At the r2SCAN level, ordered Sn0.5Si3.5N5 [Pc] shows an energy above hull of 101 meV/atom, a cohesive energy of 5.72 eV/atom, a density of 3.53 g/cm³ and a formation energy with spin-orbit coupling of -1.062 eV/atom.
At the r2SCAN level, HfTiCr4 [Pmma] (2 + 2 superlattice) shows a mean distance from Hf to its 16 nearest neighbours of 2.922 Å.
At the r2SCAN level, AlF3 [Im-3] shows an energy above hull of 0.0 meV/atom, a cohesive energy of 5.42 eV/atom and a density of 3.16 g/cm³. Measurements on AlF3 (R-3c) find a cohesive energy of 2067.5 kJ/mol (298.15 K, enthalpy of atomisation at 298 K). Measurements on AlF3 (trigonal, R-3c) find a density of 3.1 g/cm³.
At the r2SCAN level, RbC3O3N7 [Pca2_1] shows a bulk over shear modulus of 2.28, a longitudinal sound speed of 3.30 km/s, a transverse sound speed of 1.74 km/s, a mean sound speed of 1.94 km/s, a Debye temperature of 242 K and a minimum lattice thermal conductivity of 0.66 W/(m K).
According to r2SCAN+rVV10 and r2SCAN, Cs3Lu2Cl9 [R-3c] has a strongest Raman line of 295 cm-1, a strongest Raman line percent of area of 25, a strongest Raman line efficiency of 49 ×10⁻⁹ per cm per sr, a total Raman efficiency of 200 ×10⁻⁹ per cm per sr and a mean electronic permittivity of 2.82.
According to HSE12+SOC, Al4ZnGa [P4/mmm] (remark: doubtful) has a density of states within about 0.2 eV of the Fermi level of 0.358 states/eV per atom.
According to HSE06, Nb5Co2 [I4/mmm] has an energy of formation of 0.2 eV/atom.
At the r2SCAN+U level, Sr3CaV4O12 [P2/m] shows a nearest neighbours (V–O) of 1.83 Å, a nearest neighbours (Ca–O) of 2.56 Å and a nearest neighbours (Sr–O) of 2.60 Å.
At the PBEsol level, Mg4ZnS2Se3 [Imm2] (under biaxial strain of +0.75% in the (001) plane) shows a lowest optical phonon at the zone centre (negative if imaginary) of 50.52 cm⁻¹, a mean electronic relative permittivity of 4.923 and a long-wavelength refractive index (mean over directions) of 2.219.
At the r2SCAN level, Fe2RhIr6 [P-1] shows a states at the Fermi level per eV per atom of its element (Fe 3d) of 0.65, a states at the Fermi level per eV per atom of its element (Rh 4d) of 0.72 and a states at the Fermi level per eV per atom of its element (Ir 5d) of 0.93.
At the r2SCAN level, RuRh4Pt5 [P4/mmm] shows a reflectance (450 nm) of 75 %, a reflectance (550 nm) of 77 %, a reflectance (633 nm) of 79 % and a reflectance (650 nm) of 80 %.
According to r2SCAN, the (10-1) facet of CaV2O6 [C2/m] has a surface ionization energy of 6.8 eV.
At the PBEsol level, K2Li2SrP2 [R-3m] ((0001) in-plane biaxial strain of -3%, no out-of-plane cell relaxation) (remark: doubtful: a control may not isolate what it is meant to, or may not be quite as described) shows an energy relative to the unstrained cell of 10.94 meV/atom and a mean in-plane stress, positive in tension of -2.028 GPa.
At the r2SCAN level, Zr6B2CS3 [C2/m] shows a wavelength (dip in reflectance) of 720 nm and a reflectance (dip in reflectance) of 33 %.
According to r2SCAN+U, rutile MoO2 [P4_2/mnm] has a shear modulus of 99.5 GPa, a Young's modulus of 263 GPa, a Poisson ratio of 0.32, a density of 6.13 g/cm³, a hydrostatic bulk modulus of 242 GPa and a universal anisotropy index of 2.1. Measurements on MoO2 (P21/c) find a density of 6470 kg/m³ (298 K).
At the r2SCAN+rVV10 level, GaAlS3 [Cmc2_1] shows a hole density of states mass of 2.1 m_e, an effective density of valence states at 300 K of 7.7e+19 per cm³ and a distance to the next valence band of 0.18 eV.
According to HSE06, the C_N-Mn_Ga associate in wurtzite GaN [P6_3mc] has a binding energy (positive if they attract) (Fermi level at mid-gap) of 0.53 eV, a binding energy (positive if they attract) (Fermi level at the conduction band's bottom) of -0.96 eV and a binding energy (positive if they attract) (between neutral defects) of 1.34 eV.
According to SG4, In2S2Se [R-3m] (remark: doubtful: it includes the strain energy of another functional's geometry) has an energy of formation of -0.5 eV/atom.
According to RPA+ on r2SCAN's orbitals, O migration by the interstitial mechanism in BN (hexagonal, charge -2) (remark: this method missed its lab check) has a migration barrier (within the (0 0 1) plane) of 0.41 eV.
At the HSE06 level, the (110) surface of TaPt [P4/nmm] (7.1 Å film) shows a work function of 4.7 eV.
At the r2SCAN level, Y2ZrScP2 [Immm] (-0.8% biaxial strain in the (001) plane) shows a longest distance from Sc to its first shell of neighbours of 2.835 Å and a strain normal to the (001) plane of 0.487 %.
According to r2SCAN+U, GdVO3 [P-1] has a volume of 13 Å³/atom.
At the LDA level, cubic CaGeO3 perovskite shows a lowest optical phonon at the zone centre (negative if imaginary) of 109.6 cm⁻¹.
According to r2SCAN+rVV10, TlBiGeS4 [P2_1/c] has a field gradient Vzz (Tl) of 5.32 ×10²¹ V/m², a field gradient's asymmetry (Tl) of 0.62, a field gradient Vzz (Bi) of 11.8 ×10²¹ V/m², a field gradient's asymmetry (Bi) of 0.37, a quadrupole coupling size (Bi) of 120 MHz and a highest NQR line (Bi) of 19.8 MHz.
At the r2SCAN with spin–orbit coupling level, BiOSe [I4/mmm] (remark: The undoped crystal's own electrons and holes change the coefficient by 10 μV/K or more up to 10¹⁹ per cm³ at 600 K and up to 10²⁰ at 900 K, and the second set's often at heavier doping and lower temperature too. Those values, of which some even have their sign reversed, hang on the gap, and on giving electrons and holes the same relaxation time. r2SCAN usually makes a gap too narrow. HSE06 gives these bands a gap of 0.86 eV) shows a undoped Seebeck coefficient with scattering by density of states (300 K) of -825 μV/K, a undoped Seebeck coefficient with scattering by density of states (600 K) of -441 μV/K and a undoped Seebeck coefficient with scattering by density of states (900 K) of -309 μV/K.
At the r2SCAN level, CaRh2B2 [Fddd] shows a volume of 14 Å³/atom. As measured, it has a volume of 14.29 Å³/atom (diffraction).
According to HSE06, the Bi 4f7/2 core level of Ca2BiF [P2_1/c] has a binding energy from the valence band top of 154.54 eV.
At the PET-OMAD-S (machine-learned potential) level, Mg3La2Cu [Pmm2] shows a highest zone-centre vibration of the computed cell of 248.7 cm⁻¹.
According to PBEsol, ordered Pd4Sn0.5Ge0.5 [C2/m] has a bulk modulus of 164 GPa.
At the a learned potential, on slabs that it relaxed and DFT didn't level, Gd2O3 [R-3m] shows a mean surface energy of the equilibrium shape, from slabs that a learned potential relaxed and DFT didn't of 0.93 J/m², a share of the equilibrium shape on its main form of face, from slabs that a learned potential relaxed and DFT didn't of 55 %, a flatness of the equilibrium shape, from slabs that a learned potential relaxed and DFT didn't of 2.43, an elongation of the equilibrium shape, from slabs that a learned potential relaxed and DFT didn't of 1 and a sphericity of the equilibrium shape, from slabs that a learned potential relaxed and DFT didn't of 0.80.
At the r2SCAN+rVV10 level, Ir2Si(010) [Pnma]/ZrO2(110) [Pca2_1] (remark: this method failed a lab check: work of separation) shows a work of separation of 2.29 J/m².
At the DD-RSH-CAM, as a correction to r2SCAN level, the (101) facet of Li6TeS2 [Immm] shows a surface ionisation energy by DD-RSH-CAM at the most stable face of 5.06 eV and a surface electron affinity by DD-RSH-CAM of 0.98 eV.